[rVV10] CSbO3 (No. 166), in the unit cell of CBiO3: lowest optical phonon at the zone centre (negative if imaginary) = -140.9 cm⁻¹
[r²SCAN] ordered YSc0.5In0.5N2 (No. 123): formation energy = -1.48 eV per atom
[r²SCAN] RbF·H2O (No. 62), (101) slab, top layer F, then RbH2, from the bulk band edges: surface ionization energy = 7.36 eV
[r2SCAN+rVV10] Cs2PaOCl5 (No. 107): electron density of states mass = 32 m_e, effective density of conduction states at 300 K = 4.6e+21 per cm³, distance to the next conduction band = 0.20 eV, hole mass = 8.8 m_e, hole density of states mass = 13 m_e, effective density of valence states at 300 K = 1.2e+21 per cm³
[r2SCAN+D3] beta-NaFeO2-type lithium gallium selenide: formation energy = -1.06 eV per atom
[r²SCAN] MnIrPtGa (I-4m2): magnetic moment = 0.00 μB per atom
[r²SCAN] ordered SrAg2In1.5Al0.5 (No. 115): field gradient Vzz (Sr) = 1.75 ×10²¹ V/m², field gradient's asymmetry (Sr) = 0.14, quadrupole coupling size (Sr) = 12.9 MHz, highest NQR line (Sr) = 2.14 MHz, field gradient Vzz (Al) = -1.07 ×10²¹ V/m², field gradient's asymmetry (Al) = 0.00
[r²SCAN] Pd5Al3 (Pbam): mean Bader basin volume (Pd) = 19.0 Å³, mean Bader basin volume (Al) = 6.4 Å³
[r²SCAN] AgPdF4 (No. 12): electron effective mass = 2.10 electron masses
[r²SCAN] Ba2NiOsO6 (No. 225): site moments (Ni) = 1.71 μB, site moments (Os) = 0.91 μB, site moments (O) = 0.12 μB; vs experiment: ordered moment 2.13 μB (for Ni, 5 K, neutron powder diffraction in 45 kOe), ordered moment 0.3 μB (for Os, 5 K, neutron powder diffraction in zero field)
[HSE] CaSrGaSi (No. 38): computed band gap = 0.00 eV
[HSE] TlNiPuS3 (No. 63): computed band gap = 0.00 eV
[r2SCAN+U] Ba2TaMoO6 (No. 225): volume = 13.9 Å³ per atom
[r2SCAN+rVV10] Ga4GeSb2Se (No. 121), T = 600 K: lattice thermal conductivity (a) = 4.6 W/(m K), lattice thermal conductivity (b) = 4.6 W/(m K), lattice thermal conductivity (c) = 4.3 W/(m K)
[HSE] BaZrN2O8 (No. 164): lowest optical phonon at the zone centre (negative if imaginary) = -140.9 cm⁻¹
[r²SCAN] LaRhPdSn2 (P21/m): wavelength (dip in reflectance) = 410 nm, reflectance (dip in reflectance) = 34 %
[r²SCAN] Ti3Ta (No. 44) (remark: the magnetic order is undecided): magnetic moment = 0.00 μB per atom
[r²SCAN] tetragonal germanium dioxide, ε_[110] = -2%, uniaxial (remark: without LO-TO splitting): highest zone-center phonon = 881 cm⁻¹; vs experiment: unstrained GeO2 (rutile-type, P42/mnm): highest zone-centre phonon 873 cm⁻¹ (300 K, micro-Raman spectroscopy)
[r²SCAN] Ta2W4Mo (No. 8), neutral molybdenum-on-tantalum antisite (Mo_Ta) (next to 1 Mo, 2 Ta and 5 W), relative to the pure elements, supercell of 28 atoms: formation energy = 0.05 eV
[r2SCAN+U] Li5Ni3Ti2O10 (No. 2): energy above hull = 18 meV/atom, density = 4.40 g/cm³
[MACE-MPA-0 (machine-learned potential)] UAuC2 (No. 129): formation energy = 0.27 eV per atom
[vdW-DF2] LaFePdSb2 (No. 129): density of states within about 0.2 eV of the Fermi level = 0.802 states/eV per atom
[GGA-PBEsol] fluorite neptunium dioxide, (110) slab, 7.5 Å thin film: surface energy = 1.29 J/m²
[r2SCAN+rVV10] P41212 Ti5Si4(001) on Fm-3m TiN(100): work of separation = 2.46 J/m², shortest distance across = 1.90 Å, contact potential = 0.74 eV